Calculated properties

orthorhombic TiSi (space group Cmcm) | phonons alone in PBEsol, at 300 K | electron λ_mfp(300 K) 16.0 nm
Mn7SiO12 (space group P42/nmc) | r2SCAN+U | V/N 10.5 A^3/atom [observed: Mn7SiO12 (I41/acd): volume = 10.38 Å³/atom (diffraction)]
perovskite YGaO3 (space group Pnma) | r2SCAN | largest principal effective mass of holes 7.41 m_0 | vertical energy spacing from the valence band edge to the next band below 0.07 eV | minimum interband spacing to the next-higher band over near-edge electron states 1.67 eV | minimum energy spacing between the highest and second-highest valence bands near the band edge 0.00 eV | abs(Ec↑ − Ec↓) 0.00 eV | abs(Ev↑ − Ev↓) 0.00 eV
monoclinic Bi2Au3NaRb2 (space group P2/m) | r2SCAN+rVV10 | shear modulus μ 10 GPa | elastic modulus (E) 27 GPa
rhombohedral CoZnLa2O6 (space group R-3) | r2SCAN+U | V/N 11.6 A^3/atom
cubic ZnS, +1.5% uniaxial strain parallel to [111] | Stillinger-Weber (force field) | energy difference ΔE with respect to the unstrained lattice 0.857 meV/atom | axial stress under uniaxial loading (tensile positive) 0.927 GPa
trigonal NbTiN (space group P3m1) | r2SCAN | V/N 13.0 A^3/atom
CaMn7O12 (space group Im-3) | derived from a Pourbaix diagram (r2SCAN, with tabulated energies of ions and oxides) | maximum aqueous decomposition free energy per manganese atom between 0.6 and 1.5 V at pH 14 1.01 eV
tetragonal SnTiF8 (space group P4/mmm) | r2SCAN+rVV10 | density 4.31 g/cc | ΔE vs. competing phases 39 meV/atom | E_coh per atom 4.67 eV/atom
cubic AuRuSc2 (space group Fm-3m) | r2SCAN | density 9.11 g/cc | E_coh per atom 5.15 eV/atom | DOS at the Fermi level 0.54 per eV per atom
orthorhombic ordered Mo0.5W0.5Si2 (space group Cmmm) | r2SCAN | lowest q = 0 optical phonon frequency ν_opt (minus sign if imaginary) 185.8 cm^-1
orthorhombic Fe2BiCsO5 (space group Pmc21) | r2SCAN+U | net magnetic moment μ 0.00 μ_B/atom
lanthanum on the hydrogen-terminated, 3-atomic-plane-thick ZnS film on (110)-oriented GaP | LDA | Schottky barrier height for electrons 0.872 eV | midgap state density (log10) 13.00 per eV and cm² | ideal work of separation 1.54 J/m2
orthorhombic ordered CuTe0.75Se0.25 (space group Pmm2) | r2SCAN+rVV10 | energy width ΔE of the transparent range above the lowest plasmon resonance 0.00 eV | width of the hyperbolic energy window 0.00 eV | C*ab 62 | CIE L* 81 | color coordinate a* 8 | b* component in CIE L*a*b* color space 62
trigonal Al5GaN4As2 (space group P3m1) | PET-OMAD-S (machine-learned potential) | lowest q = 0 optical phonon frequency ν_opt (minus sign if imaginary) 48.07 cm^-1
orthorhombic Na2HPO4 (space group Pmn21) | a learned potential, on a structure that the potential relaxed and DFT didn't | volume of the MLFF-optimized structure without DFT optimization 12.88 A^3/atom | ΔEf with both energy and relaxation from an ML potential instead of DFT -2.255 eV/atom | energy relative to competing phases from a machine-learning potential, on a geometry optimized with the potential but not with DFT 24 meV/atom [observed: Na2HPO4 (P21/m): formation enthalpy = -413.9 kcal/mol]
tetragonal PbTiO3 (space group P4mm), at 5 GPa | PBEsol | cell parameter a 3.872 angstrom | unit cell dimension c 3.979 angstrom | density 8.436 g/cc | mean distance to the closest neighbouring atom 2.014 angstrom | distance from lead to the closest atom in its first coordination shell 2.550 angstrom | distance from Pb to its farthest first-shell neighbor 2.752 angstrom [observed: PbTiO3 (macedonite, tetragonal perovskite, P4mm) at ambient pressure: density = 7.82 g/cm³; PbTiO3 (tetragonal perovskite, P4mm) at ambient pressure: a = 3.904, c = 4.152 Å (300 K)]
CaHBO3 (space group P21) | HSE06 | calculated band gap Eg 6.50 eV
HfSiC2 (space group R3m), +1% uniaxial strain along [0001] | rSCAN (remark: doubtful) | mh* (harmonic average over directions) 1.122 m_0
orthorhombic TiNa4Se4 (space group Pnma), gap: HSE06, wavelength: 589, thickness: 500 | r2SCAN with spin-orbit coupling, by independent particles and with the shift to HSE06's gap, where absorption reaches 1 per μm | photon energy at α = 1 × 10⁴ cm⁻¹ including spin-orbit coupling (SOC) 3.11 eV
monoclinic ordered GeS0.25Se0.75 (space group Pm), -1.6% isotropic strain within the (001) plane | LDA | calculated minimum direct band gap 0.679 eV
BeAlB2 (space group P6mm) | r2SCAN | V/N 9.9 A^3/atom
orthorhombic ordered Mg0.75Zn0.25O (space group Cmmm) | a calculation of effective masses (r2SCAN on HSE06's structure, without spin-orbit coupling) | effective hole mass mh* along the direction of smallest mass 2.30 m_0 | largest principal effective mass of holes 4.78 m_0 | vertical energy spacing from the valence band edge to the next band below 0.01 eV | minimum interband spacing to the next-higher band over near-edge electron states 3.59 eV | minimum energy spacing between the highest and second-highest valence bands near the band edge 0.00 eV
AuCu3-type Sn3Th | r2SCAN+rVV10 | calculated band gap Eg 0.00 eV [observed: band gap = 0 eV (L1_2, a metal, no gap)]
hexagonal BiKCs2 (space group P63/mmc) | r2SCAN+rVV10 | calculated band gap Eg 0.31 eV
cubic ordered In0.25Al0.75As (space group P-43m) | PET-MAD-S 1.6 (machine-learned potential) | V/N 24.2 A^3/atom
orthorhombic FeMnLuO4 (space group Imma) | r2SCAN | density 6.87 g/cc | ΔE vs. competing phases 88 meV/atom | E_coh per atom 5.85 eV/atom
tetragonal Mn2CdO4 (space group I41/amd) | r2SCAN | V/N 11.9 A^3/atom
MnTaO3F (space group Pmn21) | r2SCAN+U | net magnetic moment μ 0.00 μ_B/atom
monoclinic MoCdBr6 (space group C2) | r2SCAN+rVV10 | density 4.81 g/cc | ΔE vs. competing phases 18 meV/atom | E_coh per atom 2.81 eV/atom
1T'-MoTe2, nanosheet, number of layers: 2 | LDA | cleavage energy Ecl 0.25 J/m2
orthorhombic NbCuK2Se4 (space group Fddd) | r2SCAN+rVV10 | V/N 28.4 A^3/atom